DFT results

Within r2SCAN+rVV10, magnesium indium selenide (R-3m) (remark: without LO-TO splitting) is found to have a highest Γ-point phonon frequency of 273 1/cm. Within PET-OMAD-S (machine-learned potential), O1 S1 Sn1 (P213) (remark: without LO-TO splitting) is found to have a highest Γ-point phonon frequency of 521 1/cm. Li2 O4 Pb1 Si1 (I-42m) was studied in r2SCAN meta-GGA (remark: without LO-TO splitting), where its highest Γ-point phonon frequency equals 865 1/cm. Within PET-OMat-S (machine-learned potential), GaPb2Sn2 (P2/c) (remark: without LO-TO splitting) is found to have a highest Γ-point phonon frequency of 138 1/cm. Within DFT (PBEsol), ordered Si0.5Sn0.5 (Fmmm) ((010) plane strained biaxially by -3.6%, remaining dimensions unchanged) (remark: without LO-TO splitting) is found to have a highest Γ-point phonon frequency of 485 1/cm. bismuth tellurochloride (P63mc) was studied in r2SCAN+rVV10 (remark: without LO-TO splitting), where its highest Γ-point phonon frequency equals 196 1/cm. Cd1 Se3 Zn2 (I-4m2) was studied in DFT (PBEsol) (remark: without LO-TO splitting), where its highest Γ-point phonon frequency equals 217 1/cm. MgZnSe2 (P3m1) was studied in PET-OMAD-S (machine-learned potential) (remark: without LO-TO splitting), where its highest Γ-point phonon frequency equals 288 1/cm. Mg3NF3 (Pm-3m) was studied in DFT (PBE) (remark: without LO-TO splitting), where its highest Γ-point phonon frequency equals 559 1/cm. Within GFN1-xTB (tight binding), zinc-blende aluminum phosphide (biaxially strained by -0.8% in the (110) plane) (remark: without LO-TO splitting) is found to have a highest Γ-point phonon frequency of 380 1/cm. In the lab, unstrained AlP (F-43m) shows a zone-centre TO phonon of 54.6 meV (300 K). Within DFT (PBEsol), PbBeGeO4 (I-4) (remark: without LO-TO splitting) is found to have a highest Γ-point phonon frequency of 807 1/cm. rutile germania (at 8 gigapascals) was studied in DFT (PBEsol) (remark: without LO-TO splitting), where its highest Γ-point phonon frequency equals 859 1/cm. When GeO2 (rutile-type, P42/mnm) at ambient pressure is measured, the highest zone-centre phonon is 873 cm⁻¹ (300 K, micro-Raman spectroscopy). Within DFT (PBE), ZrHfN2 (P-6m2) (remark: without LO-TO splitting) is found to have a highest Γ-point phonon frequency of 632 1/cm. lanthanum sulfide chloride (P4/nmm) was studied in DFT (PBEsol) (remark: without LO-TO splitting), where its highest Γ-point phonon frequency equals 293 1/cm. Within BLYP, B2 CoAl (Pm-3m) (+2.25% uniaxial strain along [110], other dimensions held) (remark: without LO-TO splitting) is found to have a highest Γ-point phonon frequency of 295 1/cm. B2 PdBe (Pm-3m) was studied in DFT (PBEsol) (remark: without LO-TO splitting), where its highest Γ-point phonon frequency equals 383 1/cm. Ga2 La1 (P6/mmm) was studied in DFT (PBEsol) (remark: without LO-TO splitting), where its highest Γ-point phonon frequency equals 247 1/cm. Ba2MgWS6 (Fm-3m) was studied in PET-MAD-S 1.6 (machine-learned potential) (remark: without LO-TO splitting), where its highest Γ-point phonon frequency equals 460 1/cm. cubic lutetium dihydride was studied in DFT (PBEsol) (remark: without LO-TO splitting), where its highest Γ-point phonon frequency equals 1207 1/cm. In experiments on LuH2 (Fm-3m), the highest zone-centre phonon is 1200 cm⁻¹ (powder, Raman spectroscopy). Within r2SCAN meta-GGA, K2NbO3(OH) (P21) (remark: without LO-TO splitting) is found to have a highest Γ-point phonon frequency of 3572 1/cm. LiGaOTe (P3m1) was studied in SevenNet-l3i5 (machine-learned potential) (remark: without LO-TO splitting), where its highest Γ-point phonon frequency equals 483 1/cm. Within PET-OMAD-S (machine-learned potential), carbon (Fd-3m) (remark: without LO-TO splitting) is found to have a highest Γ-point phonon frequency of 1272 1/cm. In the lab, it shows a highest zone-centre phonon of 1332 cm⁻¹ (diamond, single crystal, Raman). Within DFT (PBEsol), spinel MgGa2O4 (Fd-3m) (remark: without LO-TO splitting) is found to have a highest Γ-point phonon frequency of 678 1/cm. Experimentally, MgGa2O4 (alloy, Fd-3m) has a highest zone-centre phonon of 744 cm⁻¹ (Raman). Ag1 Al3 Ni1 (P3m1) was studied in PET-OMat-S (machine-learned potential) (remark: without LO-TO splitting), where its highest Γ-point phonon frequency equals 353 1/cm.